HSE12 run on Ga5AsSb4 (I-4) finished: calculated VBM–CBM gap = 1.14 eV; vs measured: GaAs0.2Sb0.8 (alloy, F-43m): band gap = 0.68 eV (polycrystal, 300 K, optical)
HLE17 run on Cu2NiSiO4 (P2/m), +0.8% uniaxial strain along [001] finished: calculated VBM–CBM gap = 1.54 eV
HSE06 run on Mg2AgAlSe4 (I-42m, no. 121) finished: calculated VBM–CBM gap = 2.87 eV
r2SCAN run on Nb2Mo (I4/mmm, no. 139) finished: calculated VBM–CBM gap = 0.00 eV
HISS run on Na4Ni3Pd3 (Cm, no. 8) (remark: doubtful: the cell isn't fully relaxed) finished: calculated VBM–CBM gap = 0.00 eV
HSE06 run on Ca4GaNbO8 (P21/c) finished: calculated VBM–CBM gap = 4.97 eV
r2SCAN run on Ti2Fe3Al (Cmcm, no. 63) finished: calculated VBM–CBM gap = 0.00 eV
r²SCAN+U run on Ni2Mn3O8 (Pmn21, no. 31) finished: calculated VBM–CBM gap = 1.90 eV
HSE06 run on YZrF7 (P21, no. 4) finished: calculated VBM–CBM gap = 8.42 eV
HSE06 run on TlCoPaSe3 (Cmcm, no. 63) finished: calculated VBM–CBM gap = 1.25 eV
HSE06 run on K3RbS2 (P-4m2, no. 115), at 0.5 GPa finished: calculated VBM–CBM gap = 3.16 eV
LDA run on Mg3AuN (Pm-3m, no. 221) finished: calculated VBM–CBM gap = 0.00 eV
r2SCAN run on InGa (C2/m, no. 12) finished: calculated VBM–CBM gap = 0.00 eV
HSE06 run on ZnFeGeO4 (P4122, no. 91) finished: calculated VBM–CBM gap = 1.70 eV
v2-sregTM run on barium hexafluoroiridate(IV) (R-3m, no. 166), (11-20)-plane biaxial strain: -0.75% (remark: doubtful: the gap is so narrow that the bands may be crossed or inverted) finished: calculated VBM–CBM gap = 0.13 eV
r²SCAN+U run on CsNiO2 (C2/m, no. 12) finished: calculated VBM–CBM gap = 1.88 eV
HSE06 run on BaNi(CO3)2 (R-3m) finished: calculated VBM–CBM gap = 4.89 eV
TASK run on Cu2CdSiSe4 (Pmn21, no. 31), +6.75% shear deformation between [100] and [001] finished: calculated VBM–CBM gap = 1.36 eV
mTASK run on cinnabar (mercury(II) sulfide), -4.5% biaxial (10-10) strain at constant perpendicular cell length finished: calculated VBM–CBM gap = 1.88 eV; vs measured: unstrained HgS (P3221): band gap = 2.0 eV
HSE06 run on Tl2TcI2Cl4 (C2/m, no. 12) finished: calculated VBM–CBM gap = 2.11 eV
HSE06 run on CaPu(PO4)2 (C2/m, no. 12) finished: calculated VBM–CBM gap = 2.74 eV
HSE06 run on Li14Tc2N9 (P-3, no. 147) finished: calculated VBM–CBM gap = 0.00 eV
HSE06 run on K3CeAc2O6 (C2/m, no. 12) finished: calculated VBM–CBM gap = 2.57 eV
HSE06 run on KPdAs (C2/m, no. 12) finished: calculated VBM–CBM gap = 0.00 eV
HSE06 run on barium trisulfide (Aea2, no. 41), under uniaxial strain of +2.4% in the [010] direction, other dimensions fixed finished: calculated VBM–CBM gap = 2.22 eV; vs measured: BaS3 (P-421m): band gap = 2.51 eV (nanostructure, diffuse reflectance)
HSEsol run on GaBNP (Pmc21), -1.2% uniaxial strain along [100] finished: calculated VBM–CBM gap = 1.23 eV
HSE06 run on Ac2ScMoO6 (P21/c, no. 14) finished: calculated VBM–CBM gap = 2.78 eV
HSE06 run on NiAg3O6 (Cmmm) finished: calculated VBM–CBM gap = 0.00 eV
r2SCAN run on NaBa3PdO6 (R-3c, no. 167) finished: calculated VBM–CBM gap = 0.00 eV
r2SCAN run on HfAu4 (I4/m, no. 87) finished: calculated VBM–CBM gap = 0.00 eV
HSE06 run on magnesium hexafluorostannate (R-3, no. 148) finished: calculated VBM–CBM gap = 7.80 eV
PBEsol+SOC run on VTl2F4 (I4/mmm, no. 139), (001)-plane biaxial strain: +2.4% finished: calculated VBM–CBM gap = 0.00 eV